r2SCAN run on LaRhZn in Pnma finished: volume = 21 Å³ per atom
TM run on L10 CoPt in P4/mmm, -1% uniaxial strain along [001] finished: volume = 13 Å³ per atom; vs expt.: unstrained CoPt (P4/mmm): volume = 13.34 Å³/atom (diffraction)
r2SCAN+rVV10 run on Na8OBr3Cl3 in R-3m finished: volume = 24 Å³ per atom
r2SCAN run on Mg2Ag2Ga3 in C2/m finished: volume = 18 Å³ per atom